[HSE06] Al₂CuLiSe₄ (space group I4̄2m): volume = 22.3 Å3/atom
[SOGGA] ZnCuIr₂ (space group P4mm): volume = 13.2 Å3/atom
[PBEsol] SnCo₂Sc (space group Fm3̄m): volume = 14.3 Å3/atom [experimental value: volume = 14.81 Å³/atom (diffraction)]
[r²SCAN-L] Al₂WTi₃ (space group P4/mmm): volume = 16.1 Å3/atom
[r²SCAN+rVV10] Sc2Ge5Te9 (space group P31m): volume = 30.1 Å3/atom
[r²SCAN+rVV10] In₂Cs₃Br₇ (space group I4/mmm): volume = 38.2 Å3/atom
[r2SCAN] Tl₂FeLa₆ (space group C2/m): volume = 31.7 Å3/atom
[r²SCAN+rVV10] Ba3ScUS6 (space group R-3c): volume = 26.7 Å3/atom
[BEEF-vdW] Rh7Al (space group Fm-3m), -0.75% biaxial strain in the (001) plane: volume = 14.1 Å3/atom
[AM05] BiBaRb (space group P6₃/mmc): volume = 41.6 Å3/atom
[PBEsol] ErLiS₂ (space group R3̄m): volume = 19.2 Å3/atom
[r²SCAN+rVV10] Cs3NaU2Se6 (space group C2/m): volume = 33.0 Å3/atom
[r2SCAN] CrMoVW (space group P4mm): volume = 14.0 Å3/atom
[r²SCAN+rVV10] Na2PuZr2Se6 (space group C2/m): volume = 25.6 Å3/atom
[r²SCAN-L] A15 PtMo₃ (space group Pm3̄n): volume = 15.7 Å3/atom [experimental value: volume = 15.50 Å³/atom (diffraction)]
[r2SCAN] AlGa₁₄NiO₂₄ (space group P1): volume = 10.4 Å3/atom
[r²SCAN+U] LiNpSn2Cl8 (space group P-1): volume = 29.2 Å3/atom
[r2SCAN] SrBaNF (space group R3m): volume = 20.7 Å3/atom
[r2SCAN] FeIr (space group Cm): volume = 13.3 Å3/atom
[r²SCAN+rVV10] Ag₈Se (space group I4/mmm): volume = 17.4 Å3/atom
[MACE-MPA-0 (machine-learned potential)] SnNiLa₂O₆ (space group P4/mmm), at 3 GPa: volume = 12.8 Å3/atom
[r2SCAN] Ru2SbAsS2 (space group P21): volume = 17.5 Å3/atom
[r2SCAN] Cu₄Zr₃Hf (space group Cm): volume = 17.2 Å3/atom
[r²SCAN+rVV10] Rh₃MnSb₄ (space group Pmc2₁): volume = 19.7 Å3/atom